tetragonal Hf2FePd9 (P4/mmm) by DFT (r2SCAN) => density of states at the Fermi level with spin-orbit coupling 0.16 per eV per atom
K6PbF8 (R-3) by DFT (r2SCAN) => energy above the ground-state hull 53 meV/atom, E_coh 3.80 eV per atom, mass per unit volume 3.51 g/cm3, E_form (SOC) -2.781 eV per atom
monoclinic Sr2IrSi2 (C2/m) by DFT (r2SCAN) => 400–700 nm absorption cross section per volume of a sphere in water in the small-particle limit 18 μm²/μm³, 700–1350 nm absorption cross section per volume of a sphere in water in the small-particle limit 6.7 μm²/μm³
monoclinic TiGeO4 (P21/c) by DFT (r2SCAN) => V/N 10 Å3/atom
orthorhombic CdAsP (I212121), selenium on the phosphorus site by DD-RSH-CAM => trap level Et − Ev (+1/0) 1.14 eV, trap depth Ec − Et (+1/0) 0.01 eV
SrBi2F8 (C2/m), electrons by HSE06 with spin–orbit coupling => Seebeck coefficient at 600 K and a carrier concentration of 1e+18 cm⁻³ -784 μV/K, Seebeck coefficient at 600 K and a carrier concentration of 1e+19 cm⁻³ -586 μV/K, Seebeck coefficient at 600 K and a carrier concentration of 1e+20 cm⁻³ -387 μV/K, Seebeck coefficient at 600 K and a carrier concentration of 1e+21 cm⁻³ -188 μV/K
tetragonal KInTe2 (I4/mcm), n-type conduction by r2SCAN with spin–orbit coupling => Seebeck coefficient at 300 K and a carrier concentration of 1e+18 cm⁻³ -341 μV/K, Seebeck coefficient at 300 K and a carrier concentration of 1e+19 cm⁻³ -159 μV/K, Seebeck coefficient at 300 K and a carrier concentration of 1e+20 cm⁻³ -73 μV/K, Seebeck coefficient at 300 K and a carrier concentration of 1e+21 cm⁻³ -46 μV/K
double perovskite LiLa2SbO6, n-type conduction by r2SCAN with spin–orbit coupling => Seebeck coefficient at 600 K and a carrier concentration of 1e+18 cm⁻³ -603 μV/K, Seebeck coefficient at 600 K and a carrier concentration of 1e+19 cm⁻³ -405 μV/K, Seebeck coefficient at 600 K and a carrier concentration of 1e+20 cm⁻³ -215 μV/K, Seebeck coefficient at 600 K and a carrier concentration of 1e+21 cm⁻³ -63 μV/K
LaLuO3/PbHf0.75Sn0.25O3 heterostructure (substrate: BaSnO3(001)) by a dielectric-dependent hybrid with spin–orbit coupling (remark: this method failed a lab check: barrier for electrons) => conduction band lineup (PbHf0.75Sn0.25O3 measured from LaLuO3) -3.035 eV
TaRu on AlGaN2(0001) by DFT (r2SCAN) => energy per unit interface area 1.03 J m-2
KBiP4O12 (P21/c) by DFT (r2SCAN) => per-atom electron population of the occupied P(3p) states 1.1, P 3p-band center vs. VBM (occupied states) -5.70 eV, per-atom electron population of the occupied O(2p) states 5.0, O 2p-band center vs. VBM (occupied states) -2.95 eV
NaAlSe2 (I4/mcm) by DFT (r2SCAN) => V/N 23 Å3/atom [experiment: NaAlSe2 (C2/c): volume = 24.88 Å³/atom (diffraction)]
hexagonal Y2NbIr3 (P63/mmc) by DFT (r2SCAN) => Fermi-level density of states 0.66 per eV per atom
monoclinic AgMn3O8 (C2/m), at 300 K by r2SCAN+U => median phonon mean free path for heat conduction 19 nm, median phonon group velocity (heat-carrying modes) 2.7 km s⁻¹, median relaxation time of heat-carrying phonons 6.7 ps
NiCu3Al4 (P4/mmm) by DFT (r2SCAN) => Fermi-level density of states 0.21 per eV per atom
Ca2TaWN5 (Cmc21) by hybrid DFT (HSE06) => theoretical Eg 2.6 eV
cubic ZrGe (100) surface (P213) by DFT (r2SCAN) => E_surf 0.6 J m-2
CsPbPuCl6 (P1) by r2SCAN+rVV10 => saturation magnetization 0.21 T
tetragonal Ca2ZnAl7 (P4mm) by DFT (r2SCAN) => average Bader charge of Ca 1.36 e, average Bader charge of Zn -1.82 e
orthorhombic TaNbCu2Al2 (Amm2) by DFT (r2SCAN) => K0 178 GPa
hexagonal La3Rh2PdSn3 (P-62m) by DFT (r2SCAN) => density of states at the Fermi level with spin-orbit coupling 0.49 per eV per atom
tetragonal ZrRh2Li (P4/mmm), +2.4% shear strain between [110] and [001] by MACE-MPA-0 (machine-learned potential) => E(ε) − E(0) 1.935 meV/atom, shearing stress (τ) 1.676 GPa
CaCdW2O8 (I-4) by DFT (r2SCAN) => K0 95 GPa
tetragonal CsAgO (I4/mmm), strontium on the silver site by r2SCAN+rVV10 with HSE06 band edges => zero-phonon line (ZPL) for hole capture at q = 0 2.21 eV, lattice reorganization energy λ (h⁺ capture, initial q = 0) 0.29 eV, mean phonon energy ħω for hole capture at q = 0 27 meV, classical barrier for nonradiative hole capture in charge state 0 3.14 eV, vertical emission energy for radiative hole capture by the 0 state 1.92 eV, luminescence band width at 300 K for capture of a hole by the defect with charge 0 0.30 eV